Task: estimate the r2SCAN+rVV10 shifted to the HSE06 gap result for C7H6S5 (No. 2).
Answer: calculated absorption onset relative to the band gap 0.13 eV, optical absorption edge at 10 μm⁻¹ (direct transitions only) 2.27 eV, linear absorption coefficient (direct transitions, 589 nm) 0.00 per μm and maximum theoretical PV efficiency for a 0.5-micrometer-thick absorber (direct absorption only) 15.9 %

Task: estimate the r2SCAN result for ScIn2CrS6 (No. 146).
Answer: density-of-states mass of conduction electrons 2.3 m_0, effective density of states in the conduction band at 300 K 8.9e+19 cm^-3, energy distance to the next-lowest conduction band with the same spin orientation 0.08 eV, effective hole mass 2.5 m_0, hole DOS mass mdh 4.7 m_0 and VB effective density of states at 300 K 2.6e+20 cm^-3

Task: estimate the AM05 result for Mg12Zn2In3Ga (No. 174).
Answer: calculated band gap Eg 0.00 eV

Q: What does r2SCAN give for LaAu2GaAl4 (No. 129)?
A: The D(EF) is 0.24 per eV per atom.

Q: What does SOGGA11 give for ErPtSb (F-43m)?
A: The volume is 24.1 Å3/atom.

Q: What does r2SCAN give for BaCaMgP2 (No. 36)?
A: The bulk modulus is 47 GPa.

Q: What does r2SCAN give for YRu3Si2 (No. 191)?
A: The elastic constant C11 is 289 GPa, the elastic constant C12 is 121 GPa, the elastic constant C13 is 157 GPa, the elastic constant C33 is 315 GPa and the elastic constant C44 is 108 GPa.

Q: What does r2SCAN+U+rVV10 give for TiF (No. 156)?
A: The Ti-3d N(EF) per eV per Ti atom is 0.27 and the F-2p N(EF) per eV per F atom is 0.010.

Task: estimate the MACE-MPA-0 (machine-learned potential) result for CdHfO3 (No. 148).
Answer: volume 13.5 Å3/atom

Task: estimate the r2SCAN result for MgPdGa4 (Cmcm).
Answer: Pd 4d electron count per atom (filled states) 9.3, mean energy of the filled palladium 4d states measured from the Fermi level -4.15 eV, Ga 4s electron count per atom (filled states) 1.2, mean energy of the filled gallium 4s states measured from the Fermi level -6.35 eV, Ga 4p electron count per atom (filled states) 2.2 and mean energy of the filled gallium 4p states measured from the Fermi level -3.77 eV

Q: What does HSE06 give for La2VNiO6 (No. 148) (+0.5% biaxial strain in the (0001) plane) (remark: not the ground state)?
A: The calculated band gap Eg is 2.77 eV.

Q: What does r2SCAN give for C9H12N4O4S (No. 2)?
A: The r2SCAN band gap without spin-orbit coupling is 3.08 eV.

Experiment gives Fe3Al2Si3 (P-1) a bulk modulus of 152 GPa (polycrystal, 98% dense, ultrasonic sound velocities).
Q: What does r2SCAN give for Fe3Al2Si3 (No. 2)?
A: The bulk modulus is 187 GPa.

Q: What does r2SCAN give for Hf3Si2 (No. 127)?
A: The root mean square electron velocity on the Fermi surface is 0.36 ×10⁶ m/s, the Allen–Dynes logarithmically averaged phonon energy is 18 meV, the coupling-weighted RMS phonon energy is 24 meV, the electron-phonon coupling constant λ times mean square phonon energy is 230 meV², the λ-weighted median phonon energy is 16 meV and the phonon cutoff energy is 52 meV.

Q: What does r2SCAN+rVV10 give for Y5RhTe4 (No. 139)?
A: The absorption cross section per unit volume of a small sphere in water from 400 to 700 nm is 9.4 μm²/μm³ and the absorption cross section per unit volume of a small sphere in water from 700 to 1350 nm is 15 μm²/μm³.

Task: estimate the HSE06 result for a P-on-Al antisite in ordered Ga0.5Al0.5P (No. 115).
Answer: (+/2+) thermodynamic transition level above the valence band edge 1.26 eV, (0/+) thermodynamic transition level above the valence band edge 1.43 eV, (0/+) thermodynamic transition level below the conduction band edge 0.86 eV, (-/0) thermodynamic transition level above the valence band edge 2.26 eV and (-/0) thermodynamic transition level below the conduction band edge 0.03 eV

Q: What does r2SCAN give for Tm5Ir19P12 (No. 189)?
A: The modulus of rigidity is 67 GPa and the elastic modulus (E) is 183 GPa.

Task: estimate the HSE06 result for KV2S3 (No. 63).
Answer: calculated band gap Eg 0.66 eV

Q: What does rev-vdW-DF2 give for GeBiTe3 (No. 148) (on the lattice of GeSbTe3)?
A: The mean nearest-neighbour distance is 2.692 angstrom and the Bi-site bond length averaged over the 6 nearest neighbours is 3.168 angstrom.

Q: What does r2SCAN give for a (100) slab of Rb2InGe4As7 (No. 8)?
A: The specific surface energy is 0.24 J/m2.

Q: What does r2SCAN give for C5A3 (Ca5Al6O14)?
A: The calculated band gap Eg is 4.99 eV.

Q: What does r2SCAN+D3(BJ) give for YCuSe2 (No. 14)?
A: The calculated largest energy gap near the Fermi level is 1.214 eV and the calculated ε(lowest unoccupied) − ε(highest occupied) is 1.214 eV.

Task: estimate the r2SCAN+U+rVV10 shifted to the HSE06 gap result for InCrSbF6 (No. 1).
Answer: refractive index at 589 nm for light polarized at 44° to a 1.81, index of refraction at 589 nm along a principal axis tilted 46° from b 1.84 and refractive index n for 589 nm light polarised at 34° to the c axis 1.94

Q: What does AM05 give for MnMo11Ru4C8N8 (No. 156)?
A: The density of electronic states g(E) within roughly 0.4 eV on either side of the Fermi level is 0.563 states/eV per atom.

Q: What does LDA give for Y4AgAl3 (Pmm2) (remark: doubtful: it includes the strain energy of another functional's geometry)?
A: The formation energy is -0.37 eV atom⁻¹.

Task: estimate the r2SCAN result for Cs3EuF6 (No. 166).
Answer: Cs 5p electron count per atom (filled states) 5.9, mean energy of the filled cesium 5p states measured from the valence band edge -6.62 eV, Eu 5d electron count per atom (filled states) 1.0, mean energy of the filled europium 5d states measured from the valence band edge -3.12 eV, Eu 4f electron count per atom (filled states) 6.1 and mean energy of the filled europium 4f states measured from the valence band edge -0.60 eV

Q: What does r2SCAN give for Sr4NiGa3 (No. 25)?
A: The bulk modulus is 32 GPa.

Task: estimate the r2SCAN+rVV10 result for La2Zn5Al (No. 38).
Answer: ρ 6.52 g cm⁻³, ΔE vs. competing phases 25 meV per atom, E_coh per atom 2.97 eV atom⁻¹ and density of states at the Fermi level 0.45 per eV per atom

Task: estimate the HSE06 result for the (111) surface of MgSnF4 (P-1) (ending in SnF over F, from the bulk band edges).
Answer: VBM depth below vacuum 6.42 eV

Task: estimate the r2SCAN result for ordered Hf0.5Ti0.5N (No. 123) (at 600 K) (remark: metallic, and in good metals electrons carry most of the heat; by r2SCAN, their part is 31 W/(m K) at 300 K; the lattice part leaves out scattering by electrons, so may be too high).
Answer: κL 14 W/(m·K), κ_lat without phonon-isotope scattering 14 W/(m·K), lattice thermal conductivity at a grain size of 100 nm 8.7 W/(m·K), phonon thermal diffusivity Dph 3.8 mm²/s, heat capacity at constant volume (Cv) 3.62 MJ/(m³ K) and anharmonic phonon line width in % of frequency (heat-capacity-weighted average) 3.9

Task: estimate the r2SCAN+rVV10 result for Sr5P8 (C2/m).
Answer: bulk/shear modulus ratio 1.45, speed of sound (longitudinal) 5.35 km s⁻¹, shear wave velocity 3.20 km s⁻¹, average speed of sound 3.55 km s⁻¹, Debye characteristic temperature 358 K and minimum lattice thermal conductivity κ_min 0.75 W/(m·K)

Q: What does MACE-MPA-0 (machine-learned potential) give for MnAu2Ga (No. 47) (remark: doubtful: it relaxed to a cell whose proportions differ from the given one's by over 8%)?
A: The formation energy is -0.09 eV atom⁻¹.